1. Sc2Si4O11 [#2], in the Al2Si4O11 lattice: MACE-MPA-0+D3(BJ) (machine-learned potential) lowest q = 0 optical phonon frequency ν_opt (minus sign if imaginary) -173.3 1/cm
2. SrCa2Ag2Al7 [R-3m]: r2SCAN meta-GGA plasma energy ħω_p 4.54 eV, rms band velocity at the Fermi level 6.67 ×10⁵ m/s, λ × ρ0 16.9 ×10⁻¹⁶ Ω m², minimum plasma frequency 3.17 eV, ωp,max 5.09 eV, resistivity × MFP along the best axis 13.9 ×10⁻¹⁶ Ω m²
3. Mn6Ge2P [P-62m], no spin: DFT (PBEsol) (remark: doubtful) electronic density of states near the Fermi level (within about 0.2 eV) 1.404 states/eV per atom
4. La2PtSn [Amm2]: r2SCAN meta-GGA width of the energy range where the principal components of Re ε differ in sign 0.07 eV, mean interband ε″ (800–2500 nm) 28
5. HfZrPtN [#187]: LAK electronic density of states near the Fermi level (within about 0.2 eV) 0.679 states/eV per atom
6. SiO2 [#9]: r2SCAN meta-GGA largest electro-optic tensor element rij 0.65 pm/V, (n³r)_max 2.03 pm/V, highest n³r normalized by the relative permittivity in the field direction 0.54 pm/V
7. BaGeTeO6 [#149], K(Ba): r2SCAN with HSE06 band edges transition level ε(0/1-) measured from the VBM 1.23 eV, transition level ε(0/1-) measured down from the CBM 3.79 eV
8. ZnIn2Se4 [I-4]: r2SCAN+rVV10 shifted to the HSE06 gap refractive index in the long-wavelength limit 2.61, high-frequency relative permittivity 6.80, n at 589 nm 2.95, long-wavelength birefringence 0.036, optical birefringence at 589 nm 0.047, direct optical absorption onset E_onset at 1 μm⁻¹ 1.99 eV [expt.: ZnIn2Se4 (I-4): electronic permittivity 6.84 (film, nanostructure, transmittance and reflectance)]